{"compound": "Ca3Co2O5", "space_group": "#31", "method": "r2SCAN+U", "cell volume per atom [Å³ per atom]": 13.0}
{"compound": "CoPt3", "space_group": "Pm-3m", "measured": "volume 14.06 Å³/atom (diffraction)", "method": "HSE06 hybrid DFT", "cell volume per atom [Å³ per atom]": 14.7}
{"compound": "YZn2AlGa", "space_group": "#129", "method": "r2SCAN meta-GGA", "cell volume per atom [Å³ per atom]": 18.0}
{"compound": "LiInSeS", "space_group": "#24", "method": "r2SCAN meta-GGA", "cell volume per atom [Å³ per atom]": 24.5}
{"compound": "Ag6Si", "space_group": "#123", "method": "r2SCAN meta-GGA", "cell volume per atom [Å³ per atom]": 17.7}
{"compound": "CuIn3As2S2", "space_group": "#115", "method": "r2SCAN meta-GGA", "cell volume per atom [Å³ per atom]": 24.7}
{"compound": "Li6O2(O2)", "space_group": "#12", "method": "r2SCAN meta-GGA", "cell volume per atom [Å³ per atom]": 8.3}
{"compound": "C10H6CaN4O4", "space_group": "#141", "method": "r2SCAN+rVV10", "cell volume per atom [Å³ per atom]": 10.7}
{"compound": "Sr2Ru2NiIrAs4", "space_group": "#21", "system": "-3.6% isotropic strain within the (010) plane", "method": "r2SCAN meta-GGA", "cell volume per atom [Å³ per atom]": 19.2}
{"compound": "In2S2Se", "space_group": "#109", "method": "r2SCAN meta-GGA", "cell volume per atom [Å³ per atom]": 31.3}
{"compound": "Hf6Ga2Ge", "space_group": "P4/mmm", "method": "DFT (PBEsol)", "cell volume per atom [Å³ per atom]": 21.4}
{"compound": "ZnAlPS", "space_group": "#160", "system": "-1% isotropic strain within the (10-10) plane", "method": "r2SCAN meta-GGA", "cell volume per atom [Å³ per atom]": 19.7}